Computed values

CoRu3Sc2 (R-3m), +2% uniaxial strain along [0001] / LDA / DOS within ~0.2 eV of E_F 0.926 states/eV per atom / largest single-site spin moment (m_max) 0.000 μB / E(ε) − E(0) 4.592 meV atom⁻¹ / σ (uniaxial, tension positive) 4.938 GPa
chalcopyrite-type ZnGeP2 / PBEsol on HSE06 bands with spin–orbit coupling / hole mobility in the ab plane at 300 K 417.0 cm²/Vs / c-axis hole mobility at 300 K 514.0 cm²/Vs / mean mobility of holes parallel to the strained plane at 300 K 417.0 cm²/Vs / mobility of holes along the normal to the strained plane at T = 300 K 514.0 cm²/Vs; vs experiment: hole mobility = 20 cm²/(V s) (295 K), hole mobility = 20 cm²/(V s) (chalcopyrite)